Calculated properties

TaRuZnO6 (space group P42nm); HSE06 hybrid DFT; calculated band gap: 2.11 eV
Al3SbTe3 (space group Pna21); HSE06 hybrid DFT; calculated band gap: 2.01 eV
RbCoMoCl6 (space group C2); HSE06 hybrid DFT; calculated band gap: 3.30 eV
SnZnSCl2 (space group Cmcm); GW (G₀W₀@r2SCAN); calculated band gap: 3.62 eV
Rh5PtGa4 (space group P4/mmm); r2SCAN meta-GGA; calculated band gap: 0.00 eV
SnMgHo (space group I4/mmm); r2SCAN meta-GGA (remark: 4f levels left out); calculated band gap: 0.00 eV
RuNbN2 (space group Pmc21); MS1; calculated band gap: 0.00 eV
Zn2STe (space group P3m1), +1.2% (11-20) biaxial strain; HISS; calculated band gap: 1.42 eV; vs experiment: unstrained ZnS0.5Te0.5 (alloy): band gap 2.36 eV
cubic Na3SbSe4 (space group I-43m), at 3 GPa; GW (G₀W₀@PBE); calculated band gap: 1.81 eV
anti-Ruddlesden–Popper Bi2Ca4O, +4.5% (100) biaxial strain; HSE06 hybrid DFT; calculated band gap: 1.17 eV
CuRh2MgSc4 (space group R-3m); r2SCAN meta-GGA; calculated band gap: 0.00 eV
FePd (space group P21/m); r2SCAN meta-GGA; calculated band gap: 0.00 eV
Rh2MgBaN2 (space group P4/mmm), keeping the CaMgRh2N2 lattice; HSE06 hybrid DFT; calculated band gap: 0.00 eV
MoNb2Te2Se4 (space group R3m); HSE06 hybrid DFT; calculated band gap: 0.00 eV
Sc2TlK3O6 (space group C2/m); HSE06 hybrid DFT; calculated band gap: 3.73 eV
Cu2NiMo (space group P4mm); HISS; calculated band gap: 0.00 eV
GaMnCo2 (space group P4/mmm); r2SCAN meta-GGA; calculated band gap: 0.00 eV; vs experiment: GaMnCo2 (Fm-3m): band gap 0 eV (a metal, no gap)
Zr2HfBa3O9 (space group P-3m1); HSE06 hybrid DFT; calculated band gap: 4.83 eV
Zn3Cd2S3Se2 (space group Imm2), +1% (010) biaxial strain; HSE06 hybrid DFT; calculated band gap: 2.18 eV
Zn7Cu5Zr (space group Imm2); r2SCAN meta-GGA; calculated band gap: 0.00 eV
Ba7FeB6O18 (space group P-1); r2SCAN meta-GGA; calculated band gap: 0.55 eV
K2Te2O7 (space group Imma); HSE06 hybrid DFT; calculated band gap: 2.27 eV
CuFeBr2I2 (space group P1), +2% biaxial strain in the (001) plane; HSE06 hybrid DFT; calculated band gap: 2.03 eV
CaNa2F4 (space group I41/amd); HSE06 hybrid DFT; calculated band gap: 8.89 eV
HfBaSi2O7 (space group C2); HSE06 hybrid DFT; calculated band gap: 6.67 eV
AmCoCsSe3 (space group Cmcm); HSE06 hybrid DFT; calculated band gap: 0.71 eV
In2Bi2SrO7 (space group R32); DFT (PBEsol); calculated band gap: 2.81 eV
K3Cs5S2Se2 (space group Cm), uniaxial strain ∥ [100]: +1.2%; HSE06 hybrid DFT; calculated band gap: 2.77 eV
NpAc2Rb3Se6 (space group C2/m); HSE06 hybrid DFT; calculated band gap: 2.27 eV
LaHfNbO6 (space group P-31c); DFT (PBEsol); calculated band gap: 3.80 eV
In6Pd5Rh (space group Cmmm); r2SCAN meta-GGA; calculated band gap: 0.00 eV
GaBaBO4 (space group Pnma), keeping the PbGaBO4 lattice; B3LYP; calculated band gap: 5.53 eV